Calculated properties

| Formula | Space group | Case | Functional | Remark | Result | experimental value |
|---|---|---|---|---|---|---|
| SrAu4 | I4/mmm | - | r2SCAN meta-GGA | - | nearest neighbours (Au–Au) 2.64 Å; nearest neighbours (Sr–Au) 3.21 Å | - |
| Mg3BN3 | P63/mmc, hexagonal | +1% equibiaxial strain in (11-20), other strain components zero | RS-DDH | - | computed smallest direct gap 3.217 eV | - |
| BaTm2NiO5 | Pnma, orthorhombic | - | r2SCAN meta-GGA | 4f moments left out | net moment 0.0 μB per atom | - |
| NiPdRhS4 | Imma | - | r2SCAN meta-GGA | - | mean interband ε2 from 800 to 2500 nm 26 | - |
| quaternary Heusler MnFeCoGe | - | - | r2SCAN meta-GGA | - | largest atomic moment 2.97 μB; magnetisation 1.03 T; size of the spin polarisation at Fermi level 81 %; lead of parallel spins over the best other order 16 meV per magnetic atom | saturation moment per atom 1.02 μB (polycrystal, 5 K, saturation magnetisation) |
| Cu2MnGeSe4 | Pmn21 | - | r2SCAN meta-GGA | - | rms displacement along one axis at 0 K (Cu) 0.054 Å; rms displacement along one axis at 0 K (Mn) 0.052 Å; rms displacement along one axis at 0 K (Ge) 0.042 Å; rms displacement along one axis at 0 K (Se) 0.044 Å | - |
| chalcopyrite BeSiAs2 | I-42d | at 600 K | r2SCAN meta-GGA | - | cubic forces at classical thermal displacements percent of harmonic 21; four phonon percent of heat carrying phonons scattering 22; tunnelling percent of conductivity 1 | - |
| TbZnSn2 | P4/nmm, tetragonal | - | r2SCAN meta-GGA | - | shear modulus 36.5 GPa; Young's modulus 93.0 GPa; Poisson ratio 0.27; density 8.26 g/cm³; hydrostatic bulk modulus 67.1 GPa; universal anisotropy index 0.33 | - |
| MnHfO3 | R-3, rhombohedral | - | r2SCAN+U+rVV10 | - | volume 12 Å³ per atom | - |
| NiV11O18 | P1, triclinic | - | r2SCAN+U | - | resistivity times mean free path along worst axis 93.6 ×10⁻¹⁶ Ω m²; spin polarisation of current 100 % | - |
| P-3m1 CaZn2As2(10-11) on P-62m SrP(10-10) | - | - | r2SCAN+rVV10 with HSE06 band edges | - | valence offset (film less substrate) 0.05 eV; conduction offset (film less substrate) 0.13 eV | - |
| CsYMgSe3 | Cmcm, orthorhombic | - | HSE06 hybrid DFT | - | computed band gap 3.3 eV | - |
| Cs3ReF8 | P63mc | - | r2SCAN meta-GGA | - | energy above hull 0.0 meV/atom; cohesive energy 4.18 eV/atom; density 5.09 g/cm³; formation energy with spin-orbit coupling -2.793 eV/atom | - |
| Y2RuO6 | P21/c, monoclinic | T/K = 600 | r2SCAN meta-GGA | - | frequency below which heat is carried (50%) 50 cm-1; frequency below which heat is carried (90%) 197 cm-1 | - |
| CaMg3Si3O10 | P-1, triclinic | - | r2SCAN meta-GGA | - | electron density of states mass 0.44 m_e; effective density of conduction states at 300 K 7.3e+18 per cm³; distance to the next conduction band 1.31 eV; hole mass 14 m_e; hole density of states mass 9.8 m_e; effective density of valence states at 300 K 7.7e+20 per cm³ | - |
| GeAsSe | C2/m, monoclinic | T/K = 600 | r2SCAN+rVV10 | - | cubic forces at classical thermal displacements percent of harmonic 23; four phonon percent of heat carrying phonons scattering 24; tunnelling percent of conductivity 2 | - |
| Zr0.7Pb0.3O1.7 glass | - | - | r2SCAN+rVV10 | a learned potential made the glass; this method failed its lab check; its conductivities tend to be low | Allen-Feldman thermal conductivity (100 K) 0.346 W/(m K); Allen-Feldman thermal conductivity (150 K) 0.490 W/(m K); Allen-Feldman thermal conductivity (200 K) 0.593 W/(m K); Allen-Feldman thermal conductivity (250 K) 0.664 W/(m K); Allen-Feldman thermal conductivity (400 K) 0.772 W/(m K); Allen-Feldman thermal conductivity (500 K) 0.803 W/(m K) | - |
| Bi2GeO5 | Cmc21, orthorhombic | Cl_O center, 8b site (0.1, 0.17, 0.41), under growth conditions most favorable to the defect | r2SCAN with HSE06 band edges | - | formation energy with Fermi level at valence band top (charge +1) -0.10 eV; formation energy with Fermi level at valence band top (charge -1) 5.17 eV | - |
| BaCdOSe | P63mc, hexagonal | - | HSE06 hybrid DFT | - | computed widest gap near the Fermi level 2.604 eV; computed gap between filled and empty levels 2.604 eV | - |
| IrV3O9 | C2/c, monoclinic | F_O center, site (0.1, 0.39, 0.91), multiplicity 8, Wyckoff letter f | r2SCAN with HSE06 band edges | further charges may be stable | emission width at 300 K (electron capture at charge +1) 0.29 eV | - |
| C20H14F4I2N2O4 | P-1, triclinic | - | r2SCAN+rVV10 | - | energy of formation -0.3 eV per atom | - |
| LaInPO | R-3m, rhombohedral | - | r2SCAN meta-GGA | - | rms displacement at 298 K (La, c) 0.075 Å; rms displacement at 298 K (La, perpendicular to c) 0.071 Å; rms displacement at 298 K (In, c) 0.086 Å; rms displacement at 298 K (In, perpendicular to c) 0.094 Å; rms displacement at 298 K (P, c) 0.087 Å; rms displacement at 298 K (P, perpendicular to c) 0.081 Å | - |
| Zr3TiZn4 | P4/mmm, tetragonal | (001) surface plane | r2SCAN meta-GGA | - | surface energy 2.0 J/m² | - |
| Ni3Cu3Al2 | Pmmm | - | r2SCAN meta-GGA | - | electrons per atom (filled shells, Ni 3d) 8.9; band centre from the Fermi level (filled shells, Ni 3d) -2.04 eV; electrons per atom (filled shells, Cu 3d) 9.7; band centre from the Fermi level (filled shells, Cu 3d) -3.60 eV; electrons per atom (filled shells, Al 3p) 2.5; band centre from the Fermi level (filled shells, Al 3p) -4.52 eV | - |
| Ni2Mo3N6 | P63/mcm, hexagonal | double counting: fixed, bands: r2scan, kelvin: 600 | r2SCAN+DMFT at 600 K with a fixed double counting | - | magnetic ions' share of the states at the poorer edge of the gap by DMFT, taken as 0 if there is no gap or a wide band sets it 0.00 % | - |
| film of cubic FeCo(110) on NaCl-type ThSe(100) | - | - | r2SCAN+rVV10 | - | work of separation 2.44 J/m²; shortest distance across 2.53 Å; contact potential 2.27 eV | - |
| BaInNpO6 | P-31c | - | r2SCAN meta-GGA | - | energy of formation -2.5 eV per atom | - |
| Re2O4Cl5 | P-1, triclinic | - | r2SCAN+rVV10 | - | energy above hull 4 meV/atom; cohesive energy 4.34 eV/atom; density 4.38 g/cm³; formation energy with spin-orbit coupling -1.240 eV/atom | - |
| Hf4Pt4InSb3 | P-43m | - | r2SCAN meta-GGA | - | density 12.70 g/cm³; energy above competing phases 103 meV/atom; cohesive energy 5.74 eV/atom; states at Fermi level 0.52 per eV per atom | - |
| phi-AgIn2 | - | - | r2SCAN meta-GGA | - | rms displacement along one axis at 0 K (Ag) 0.047 Å; rms displacement along one axis at 0 K (In) 0.049 Å | - |
| Pd8Ga2Te | Immm, orthorhombic | - | r2SCAN meta-GGA | - | plasma frequency 4.14 eV; rms Fermi velocity 5.31 ×10⁵ m/s; resistivity times mean free path 16.3 ×10⁻¹⁶ Ω m²; lowest plasma frequency 3.89 eV; highest plasma frequency 4.36 eV; resistivity times mean free path along best axis 14.9 ×10⁻¹⁶ Ω m² | - |
| Ba2Ag4GeBi3 | P-4m2, tetragonal | - | r2SCAN+rVV10 | - | field gradient Vzz (Ba) 2.23 ×10²¹ V/m²; field gradient's asymmetry (Ba) 0.57; quadrupole coupling size (Ba) 12.7 MHz; highest NQR line (Ba) 6.69 MHz; field gradient Vzz (Ge) -13.3 ×10²¹ V/m²; field gradient's asymmetry (Ge) 0.00 | - |